r²SCAN gives Cu3Se2 [P-421m] a net magnetic moment μ of 0.1 Bohr magnetons per atom.
r2SCAN+rVV10 predicts that TlICl₄ [Fddd] has an electron DOS effective mass of 2.2 m_0, an effective conduction band density of states (300 K) of 8.3e+19 per cm³, an energy difference between the first and second conduction bands of 0.00 eV, a m_h* of 2.6 m_0, a density-of-states mass m_d* for holes of 4.2 m_0 and a 300 K effective density of valence-band states N_V of 2.1e+20 per cm³.
Experimentally, C6H6BrCdNO3 (P-1) has a volume of 12.29 Å³/atom (296 K, diffraction). r2SCAN+rVV10 predicts that C₆H₆BrCdNO₃ [P1̄] has a V/N of 12 Å³ per atom.
r²SCAN gives Al₂GaCa₅ [I4/mcm] a closest Al–Al contact distance of 2.53 Å, a nearest-neighbour Ca–Al distance of 3.23 Å and a nearest-neighbour Ca–Ga distance of 3.36 Å.
r²SCAN gives FeGaGe [Fddd] a Fe-site V_zz of -1.58 ×10²¹ V/m², a Fe quadrupolar asymmetry parameter η_Q of 0.16, a Ga-site V_zz of -8.65 ×10²¹ V/m², a Ga quadrupolar asymmetry parameter η_Q of 0.93, a Ga quadrupolar coupling constant C_Q (absolute value) of 35.8 MHz and a highest-frequency Ga NQR line of 20.3 MHz.
r²SCAN predicts that monoclinic LaBO₃ has a calculated minimum direct band gap of 4.96 eV.
r2SCAN+rVV10 gives SnBeTl₂S₄ [I4̄] a nearest-neighbour Be–S distance of 2.12 Å, a nearest-neighbour Sn–S distance of 2.41 Å and a nearest-neighbour Tl–S distance of 3.12 Å.
r²SCAN predicts that CaLa4Si3O13 [P63] has an electron Fröhlich parameter α_e of 4.77, a polaron binding energy for electrons of 267 meV, a Fröhlich coupling constant α for holes of 8.95 and an effective LO phonon energy ħω_LO of 52 meV.